First-principles data

At the r²SCAN level, Hg6SeTe5 (space group P2) shows a cell parameter a of 7.976 angstrom, a cell length b of 4.691 angstrom and a unit-cell edge length c of 10.31 angstrom.

According to r²SCAN, CaAg2 (space group Imma, orthorhombic) (under biaxial strain of -1% in the (001) plane) has a cell parameter a of 4.635 angstrom, a cell length b of 7.220 angstrom, a unit-cell edge length c of 8.211 angstrom, a ρ of 6.184 g/cc, a mean NN distance of 2.899 angstrom and a d_min(Ca–first shell) of 3.220 angstrom. Experiment gives CaAg2 (Imma) a = 4.68, b = 7.26, c = 8.14 Å (diffraction, on the paper's own axes).

At the r²SCAN level, CsCl-type ZrRu shows a cell parameter a of 3.260 angstrom. In the lab, it shows a = 3.253 Å (diffraction).

At the r²SCAN+rVV10 level, NaVOBr3Cl (space group P1, triclinic) (remark: doubtful: two programs disagree under rVV10) shows a cell parameter a of 3.830 angstrom and a unit-cell edge length c of 6.926 angstrom.

According to r²SCAN, substitutional Ta on the Zr site in Hf3Zr2Ge3 (space group P63/mcm, hexagonal) (sublattice concentration 1/8) has a cell parameter a of 7.987 angstrom, a unit-cell edge length c of 5.544 angstrom, an average bond length at the dopant site (8 nearest neighbors) of 2.790 angstrom and a volume change per atom of -0.863 %.

According to revPBE+D3, IrGe (space group Pnma) has a cell parameter a of 5.585 angstrom, a cell length b of 3.485 angstrom and a unit-cell edge length c of 6.271 angstrom. Experiment gives IrGe (Pnma) a = 5.605, b = 3.484, c = 6.296 Å (orthorhombic MnP-type, Pnma setting, single crystal X-ray diffraction, on the paper's own axes).

According to r²SCAN, TaNb3Mo4 (space group Pmmm, orthorhombic) (+1.6% [010] uniaxial strain) has a cell parameter a of 3.209 angstrom, a cell length b of 4.623 angstrom, a unit-cell edge length c of 9.025 angstrom, a ρ of 10.46 g/cc, a mean NN distance of 2.766 angstrom and a d_min(Mo–first shell) of 2.763 angstrom.

According to r²SCAN+D3(BJ), substitutional Cd on the Ta site (site 2 of 2) in 4Hb-tantalum disulfide (sublattice concentration 1/12) has a cell parameter a of 3.375 angstrom, a unit-cell edge length c of 23.82 angstrom, an average bond length at the dopant site (6 nearest neighbors) of 2.673 angstrom and a volume change per atom of 2.323 %.

At the r²SCAN level, Ag5Te2Se (space group C2/c) (+2.4% biaxial strain in the (001) plane) shows a cell parameter a of 4.750 angstrom, a cell length b of 14.02 angstrom, a unit-cell edge length c of 13.04 angstrom, a ρ of 6.684 g/cc, a mean NN distance of 2.668 angstrom and a d_min(Te–first shell) of 2.755 angstrom.

At the HSE06 level, KLi2LaI6 (space group R3, rhombohedral) shows a cell parameter a of 7.975 angstrom, a unit-cell edge length c of 21.57 angstrom, a ρ of 3.997 g/cc and a mean NN distance of 3.053 angstrom.

According to HSE06, Mg3N2 (space group P63/mmc) (-1.5% biaxial strain in the (0001) plane) has a cell parameter a of 3.402 angstrom, a unit-cell edge length c of 12.15 angstrom, a ρ of 2.753 g/cc, a mean NN distance of 2.052 angstrom, a d_min(N–first shell) of 1.964 angstrom and a maximum distance from N to its first-shell neighbors of 2.189 angstrom. Experimentally, unstrained Mg3N2 (body-centred cubic, Ia-3) has a density of 2.71 g/cm³.

At the r²SCAN level, PdPbI6 (space group R-3m, rhombohedral) shows a cell parameter a of 12.35 angstrom, a unit-cell edge length c of 7.756 angstrom, a ρ of 5.225 g/cc, a mean NN distance of 2.799 angstrom, a d_min(I–first shell) of 2.736 angstrom and a maximum distance from I to its first-shell neighbors of 2.736 angstrom.

At the r²SCAN+rVV10 level, GeC (germanium carbide) (space group P63/mmc, hexagonal) (-3.6% [0001] uniaxial strain) shows a cell parameter a of 3.215 angstrom, a ρ of 4.520 g/cc, a mean NN distance of 1.856 angstrom, a d_min(C–first shell) of 1.856 angstrom, a maximum distance from C to its first-shell neighbors of 1.856 angstrom and a ⟨ε⊥⟩ of 0.012 %.

According to PBEsol, TiBr4 (space group Pa-3) has a cell parameter a of 11.401 angstrom. As measured, TiBr4 (Pa-3) has a = 11.3 Å (cubic, X-ray diffraction).

According to r²SCAN, Au4Cu (space group I4/mmm) has a cell parameter a of 2.925 angstrom, a unit-cell edge length c of 19.10 angstrom, a ρ of 17.30 g/cc and a mean NN distance of 2.764 angstrom.

At the r²SCAN level, Ag3AlF8 (space group C222, orthorhombic) (-2% [100] uniaxial strain) shows a cell parameter a of 5.453 angstrom, a cell length b of 10.67 angstrom, a unit-cell edge length c of 6.295 angstrom, a ρ of 4.557 g/cc, a mean NN distance of 1.946 angstrom and a d_min(F–first shell) of 1.788 angstrom.

At the PBE0 level, Bi2ZnB2O7 (bismuth zinc oxyborate) (space group Pba2, orthorhombic) shows a cell parameter a of 10.846 angstrom, a cell length b of 11.050 angstrom and a unit-cell edge length c of 4.896 angstrom. When it is measured, a = 10.823, b = 11.016, c = 4.884 Å (293 K, diffraction, on the paper's own axes).

At the r²SCAN level, β-molybdenum disilicide (space group P6222, hexagonal) shows a cell parameter a of 4.584 angstrom, a unit-cell edge length c of 6.577 angstrom, a ρ of 6.332 g/cc, a mean NN distance of 2.555 angstrom, a d_min(Si–first shell) of 2.549 angstrom and a maximum distance from Si to its first-shell neighbors of 2.669 angstrom. In the lab, MoSi2 (P6222) shows a = 4.642, c = 6.529 Å (hexagonal C40, metastable phase) and a density of 6.32 g/cm³ (β, CrSi2 type).

According to PBEsol, Mn3AlB4 (space group Pmmm, orthorhombic) (under biaxial strain of +1% in the (001) plane) has a cell parameter a of 2.823 angstrom, a cell length b of 2.946 angstrom, a unit-cell edge length c of 8.052 angstrom, a ρ of 5.828 g/cc, a mean NN distance of 1.953 angstrom and a d_min(B–first shell) of 1.725 angstrom.

At the PBEsol level, Pt2Te3 (space group R-3m, rhombohedral) shows a cell parameter a of 4.011 angstrom, a unit-cell edge length c of 50.45 angstrom, a ρ of 10.96 g/cc and a mean NN distance of 2.654 angstrom. When it is measured, a = 4.003, c = 50.89 Å (diffraction).

According to r²SCAN, TiSnS2Se2 (space group C2, monoclinic) has a cell parameter a of 8.132 angstrom, a cell length b of 10.37 angstrom, a unit-cell edge length c of 5.736 angstrom, a ρ of 3.728 g/cc, a mean NN distance of 2.341 angstrom and a mean interatomic distance between sulfur and its 2 nearest neighbouring atoms of 2.348 angstrom.

According to r²SCAN, Ag7Al3 (space group P-1) has a cell parameter a of 4.102 angstrom, a cell length b of 5.685 angstrom and a unit-cell edge length c of 7.598 angstrom.

At the r²SCAN level, PbGe2Te3 (space group Cm, monoclinic) shows a cell parameter a of 7.492 angstrom, a cell length b of 13.01 angstrom, a unit-cell edge length c of 4.529 angstrom, a ρ of 6.535 g/cc, a mean NN distance of 2.852 angstrom and a cell angle beta (conventional cell) of 122.2 deg.

At the r²SCAN level, BaZn2Si2O7 (space group Cmcm, orthorhombic) shows a cell parameter a of 12.97 angstrom, a cell length b of 7.852 angstrom, a unit-cell edge length c of 6.625 angstrom, a ρ of 4.294 g/cc, a mean NN distance of 1.764 angstrom and a mean interatomic distance between silicon and its 4 nearest neighbouring atoms of 1.634 angstrom.

At the r²SCAN level, Rh6SnSb (space group Fm-3m) shows a cell parameter a of 7.851 angstrom, a ρ of 11.78 g/cc and a mean NN distance of 2.776 angstrom.

At the HSE06 level, MgVO3 (space group Cmcm, orthorhombic) (under biaxial strain of +2.4% in the (100) plane) shows a cell parameter a of 5.203 angstrom, a cell length b of 10.33 angstrom, a unit-cell edge length c of 5.346 angstrom, a ρ of 2.849 g/cc, a mean NN distance of 1.841 angstrom and a d_min(O–first shell) of 1.648 angstrom.

At the r²SCAN-L level, Cu2ZnSiS4 (copper zinc silicon sulfide) (space group Pmn21, orthorhombic) shows a cell parameter a of 7.318 angstrom, a cell length b of 6.427 angstrom and a unit-cell edge length c of 6.134 angstrom. Measurements on it find a = 7.437, b = 6.4, c = 6.139 Å (296 K, diffraction, on the paper's own axes).

At the r²SCAN level, substitutional W on the Ti site in Ti2AlC MAX phase (sublattice concentration 1/16) shows a cell parameter a of 3.052 angstrom, a unit-cell edge length c of 13.65 angstrom, an average bond length at the dopant site (3 nearest neighbors) of 2.090 angstrom and a volume change per atom of -0.740 %.

According to HSE06+D3, cesium silver bismuth chloride double perovskite has a cell parameter a of 10.710 angstrom. Measurements on it find a = 10.777 Å (double perovskite).

According to r²SCAN, Pd6BBi2 (space group Fm-3m, cubic) has a cell parameter a of 8.424 angstrom.

According to r²SCAN, Ti4V3C3N4 (space group R3m) has a cell parameter a of 2.979 angstrom and a unit-cell edge length c of 51.01 angstrom.

At the HSE06+D3 level, KSbI4 (space group C2/m) (-0.75% biaxial strain in the (100) plane) shows a cell parameter a of 14.14 angstrom, a cell length b of 4.429 angstrom, a unit-cell edge length c of 8.640 angstrom, a ρ of 4.213 g/cc, a mean NN distance of 3.094 angstrom and a d_min(I–first shell) of 2.994 angstrom.